Calculated properties

[r2SCAN+rVV10] C14H18N4O12Zn (P-1, No. 2): distance to the convex hull = 227 meV atom⁻¹, cohesion energy = 4.75 eV/atom, ρ_calc = 1.90 g cm⁻³
[r²SCAN] TeO2 (C2), at 300 K: median mean free path Λ of thermal energy carriers = 3.3 nm, median heat-carrier speed = 2.0 km/s, τ_median of heat-conducting phonons = 1.7 ps
[r²SCAN] Mg2ZrIr3 (Cmmm): average atomic basin volume of magnesium from Bader analysis = 4.9 Å^3, average atomic basin volume of zirconium from Bader analysis = 11.6 Å^3, average atomic basin volume of iridium from Bader analysis = 24.3 Å^3
[MACE-MPA-0 (machine-learned potential)] NbIr (Pmma, No. 51): average volume per atom = 16.2 Å³/atom [experimental value: NbIr (P4/mmm): volume 15.68 Å³/atom (diffraction)]
[HSE] barium titanium oxide (C2221, No. 20): ΔEf = -3.24 eV/atom [experimental value: BaTiO3 (P4mm): formation enthalpy -1660 kJ/mol (298 K, Barin's thermochemical tables)]
[r²SCAN] YZnIn (P-6m2, No. 187): imaginary part of the interband dielectric function at 3 eV = 14, imaginary part of the interband dielectric function at 5 eV = 7.3
[r²SCAN] Pd4Zn8In (Pmm2, No. 25): average atomic basin volume of palladium from Bader analysis = 17.8 Å^3, average atomic basin volume of zinc from Bader analysis = 13.0 Å^3, average atomic basin volume of indium from Bader analysis = 22.2 Å^3
[r²SCAN] CaAgGa3 (I4mm, No. 107): compression modulus = 65 GPa
[SevenNet-l3i5 (machine-learned potential)] MgTi2Ir3 (P4/mmm): arithmetic mean of the Voigt and Reuss shear moduli = 60.80 GPa, Hill Young's modulus EH = 164.5 GPa, elastic modulus C11 = 249.8 GPa, elastic modulus C12 = 157.3 GPa, elastic modulus C13 = 159.7 GPa, elastic modulus C33 = 222.1 GPa
[GGA-PBEsol] NaIBr3 (P-1), S substituting for Br (3-fold site), 1 in 18: substitution energy = 1.60 eV
[r²SCAN] BaAl4S7 (Pmn21): second-order elastic constant C44 = 20.3 GPa, second-order elastic constant C55 = 18.7 GPa, second-order elastic constant C66 = 15.8 GPa
[r²SCAN] Ca5LaIn4 (P4/mmm, No. 123): average volume per atom = 30.9 Å³/atom